In the laboratory, BaMnO3 (P63/mmc, Z = 8, diffraction) shows a unit cell volume of 521.1 Å³.

According to lab measurements, Na6Si2Se7 (C2/c, Z = 4, diffraction) has a unit cell volume of 1548 Å³.

In the laboratory, Rb (bcc, Im-3m, 2 atoms per cell) shows a unit cell volume of 174.7 Å³.

In the laboratory, Cd (hcp, P63/mmc, 2 atoms per cell) shows a unit cell volume of 43.19 Å³.

In the laboratory, Ni2MnGe (L2_1 Heusler, cubic, Fm-3m, Z = 4, 300 K, x-ray diffraction) shows a unit cell volume of 197.4 Å³.

According to lab measurements, Tb (α, hcp, P63/mmc, 2 atoms per cell) has a unit cell volume of 63.94 Å³.

According to lab measurements, SrFe2O4 (P21/c, Z = 8, diffraction) has a unit cell volume of 802 Å³.

In the laboratory, VN (NaCl type, Fm-3m, Z = 4, powder, 302 K, X-ray diffraction) shows a unit cell volume of 70.7 Å³.

In the laboratory, CePd3S4 (Pm-3n, Z = 2) shows a unit cell volume of 302.5 Å³.

In the laboratory, CoPH4NO4 (P63, Z = 8, 291 K, diffraction) shows a unit cell volume of 868.4 Å³.

In the laboratory, GaPH4O6 (Pbca, 96 atoms per cell, diffraction) shows a unit cell volume of 835.2 Å³.

In the laboratory, TiB2 (P6/mmm, Z = 1, polycrystal, X-ray diffractometry) shows a unit cell volume of 25.63 Å³.

According to lab measurements, AgSbO3 (Fd-3m, 80 atoms per cell) has a unit cell volume of 1077 Å³.

According to lab measurements, Nd3S4 (Th3P4 type, I-43d, Z = 4) has a unit cell volume of 619.3 Å³.

In the laboratory, Co3O4 (spinel, Fd-3m, Z = 8) shows a unit cell volume of 533.4 Å³.

In the laboratory, Li2C4N2H6S4O11F4 (P-1, Z = 2, 223 K, diffraction) shows a unit cell volume of 841.8 Å³.

According to lab measurements, NbFeO4 (P2/c, 12 atoms per cell, diffraction) has a unit cell volume of 129.8 Å³.

According to lab measurements, Co2ZnO4 (spinel, Fd-3m, Z = 8) has a unit cell volume of 536.2 Å³.

According to lab measurements, RbFeF3 (cubic perovskite, Pm-3m, Z = 1, 298 K, X-ray powder diffraction) has a unit cell volume of 72.72 Å³.

In the laboratory, FeV2O4 (Fd-3m, Z = 8, powder XRD) shows a unit cell volume of 602.4 Å³.

In the laboratory, Rb2O (cubic, Fm-3m, Z = 4) shows a unit cell volume of 306.5 Å³.

According to lab measurements, C12H15SSe2 (P-1, 60 atoms per cell, 100 K, diffraction) has a unit cell volume of 614.4 Å³.

According to lab measurements, RbVOF3 (Pbam, 24 atoms per cell, single crystal, 173 K, single-crystal X-ray diffraction) has a unit cell volume of 381.8 Å³.

In the laboratory, PtTe (NiAs type (B8), P63/mmc, Z = 2) shows a unit cell volume of 81.04 Å³.

According to lab measurements, C14H14Cl2CuN2O2 (P-1, Z = 1, 297 K, diffraction) has a unit cell volume of 380.6 Å³.

In the laboratory, LaPd3S4 (cubic NaPt3O4 type, Pm-3n, Z = 2, 300 K, powder XRD) shows a unit cell volume of 306.1 Å³.

In the laboratory, V2H5C3N2O2F5 (P21, 76 atoms per cell, 93 K, diffraction) shows a unit cell volume of 808.3 Å³.

In the laboratory, PtSn (NiAs type, P63/mmc, 4 atoms per cell) shows a unit cell volume of 78.9 Å³.

According to lab measurements, TbNiGe2 (Cmcm, Z = 4, diffraction) has a unit cell volume of 272.9 Å³.

In the laboratory, Tm2O3 (cubic, Ia-3, 80 atoms per cell) shows a unit cell volume of 1164 Å³.

In the laboratory, SrPd2 (MgCu2 type, Fd-3m, 24 atoms per cell) shows a unit cell volume of 476.4 Å³.

In the laboratory, PbVO3Cl (Pnma, Z = 4, 295 K, powder X-ray diffraction) shows a unit cell volume of 379.4 Å³.